We ran r²SCAN on Mo3Fe8Ir [#156] and found that its elastic shear modulus is 84.0 GPa, its Young's modulus is 220 GPa, its Poisson's ratio (μ) is 0.31, its density ρ is 10 g/cm³, its bulk modulus (K) is 193 GPa and its universal anisotropy is 0.12.
We ran r²SCAN on Sc2Cu3Si [#194] and found that its elastic shear modulus is 75.7 GPa, its Young's modulus is 189 GPa, its Poisson's ratio (μ) is 0.25, its density ρ is 5.81 g/cm³, its bulk modulus (K) is 125 GPa and its universal anisotropy is 0.05.
We ran r²SCAN on C15 SrIr2 and found that its elastic shear modulus is 60 GPa and its Young's modulus is 161 GPa.
We ran r²SCAN on Sc5Se4S [#87] and found that its elastic shear modulus is 48 GPa and its Young's modulus is 122 GPa.
When CrS2 [R3m] is calculated with r2SCAN+rVV10, the elastic shear modulus is 30.1 GPa, the Young's modulus is 72.6 GPa, the Poisson's ratio (μ) is 0.21, the density ρ is 3.80 g/cm³, the bulk modulus (K) is 32.5 GPa and the universal anisotropy is 4.5.
When Y3TaN4 [#65] is calculated with GGA-PBEsol, the elastic shear modulus is 153 GPa and the Young's modulus is 370 GPa.
When LaCu2Ga [#166] is calculated with r²SCAN, the elastic shear modulus is 27.3 GPa, the Young's modulus is 73.4 GPa, the Poisson's ratio (μ) is 0.35, the density ρ is 7.15 g/cm³, the bulk modulus (K) is 78.7 GPa and the universal anisotropy is 1.5.
We ran r²SCAN on Hf2FePdSb2 [I-42d] and found that its elastic shear modulus is 71.8 GPa, its Young's modulus is 185 GPa, its Poisson's ratio (μ) is 0.29, its density ρ is 10.7 g/cm³, its bulk modulus (K) is 145 GPa and its universal anisotropy is 0.01.
When MgZn4Be3Te8 [#81] is calculated with r²SCAN, the elastic shear modulus is 28 GPa.
We ran GGA-PBEsol on V11Mn8Al5 [#12] and found that its elastic shear modulus is 79 GPa and its Young's modulus is 208 GPa.
When Y5SiBi4 [#87] is calculated with r2SCAN+rVV10, the elastic shear modulus is 31.5 GPa, the Young's modulus is 80.9 GPa, the Poisson's ratio (μ) is 0.28, the density ρ is 7.28 g/cm³, the bulk modulus (K) is 62.1 GPa and the universal anisotropy is 2.0.
When Mn6Co5Ge [Cmmm] is calculated with r²SCAN, the elastic shear modulus is 100 GPa and the Young's modulus is 229 GPa.
When Cs2Sn3Sb2S10 [#14] is calculated with r2SCAN+rVV10, the elastic shear modulus is 11.4 GPa, the Young's modulus is 28.0 GPa, the Poisson's ratio (μ) is 0.23, the density ρ is 4.01 g/cm³, the bulk modulus (K) is 16.2 GPa and the universal anisotropy is 0.73. Experiment gives Cs2Sn3Sb2S10 (monoclinic) a density of 4.03 g/cm³ (X-ray).
We ran r²SCAN on Tl2CuAuGe2Te6 [#15] and found that its elastic shear modulus is 8 GPa and its Young's modulus is 21 GPa.
When InO(OH) [Pmn21] is calculated with r2SCAN+rVV10, the elastic shear modulus is 68 GPa and the Young's modulus is 176 GPa.
We ran r²SCAN on AgZnAl4 [#12] and found that its elastic shear modulus is 39.1 GPa, its Young's modulus is 103 GPa, its Poisson's ratio (μ) is 0.32, its density ρ is 4.89 g/cm³, its bulk modulus (K) is 95.2 GPa and its universal anisotropy is 0.86.
When Mg2PdCu [#225] is calculated with r²SCAN, the elastic shear modulus is 36 GPa and the Young's modulus is 95 GPa.
When FeIr5In4 [P4/mmm] is calculated with r²SCAN, the elastic shear modulus is 69.4 GPa, the Young's modulus is 187 GPa, the Poisson's ratio (μ) is 0.35, the density ρ is 15.2 g/cm³, the bulk modulus (K) is 206 GPa and the universal anisotropy is 1.4.
We ran r²SCAN on MgRh2Bi [#139] and found that its elastic shear modulus is 57.6 GPa, its Young's modulus is 152 GPa, its Poisson's ratio (μ) is 0.32, its density ρ is 10.9 g/cm³, its bulk modulus (K) is 139 GPa and its universal anisotropy is 0.48.
When Nb2Rh2InBi [#122] is calculated with r²SCAN, the elastic shear modulus is 58.8 GPa, the Young's modulus is 157 GPa, the Poisson's ratio (μ) is 0.33, the density ρ is 9.85 g/cm³, the bulk modulus (K) is 157 GPa and the universal anisotropy is 0.00.
When Li2O2 [#12] is calculated with r²SCAN, the elastic shear modulus is 38.1 GPa, the Young's modulus is 97.3 GPa, the Poisson's ratio (μ) is 0.28, the density ρ is 2.17 g/cm³, the bulk modulus (K) is 72.6 GPa and the universal anisotropy is 1.0. Experimentally, Li2O2 (P63/mmc) has a density of 2.26 g/cm³ and a bulk modulus of 94.77 GPa (powder, synchrotron XRD in a diamond anvil cell to 57 GPa).
We ran r²SCAN on InAs2Se6 [#15] and found that its elastic shear modulus is 5 GPa and its Young's modulus is 14 GPa.
When ScCoPdIn [F-43m] is calculated with r²SCAN, the elastic shear modulus is 61.2 GPa, the Young's modulus is 157 GPa, the Poisson's ratio (μ) is 0.29, the density ρ is 8.16 g/cm³, the bulk modulus (K) is 122 GPa and the universal anisotropy is 0.69.
We ran r²SCAN on Ca5In4Al [#123] and found that its elastic shear modulus is 23.5 GPa, its Young's modulus is 58.4 GPa, its Poisson's ratio (μ) is 0.24, its density ρ is 4.11 g/cm³, its bulk modulus (K) is 38.1 GPa and its universal anisotropy is 3.2.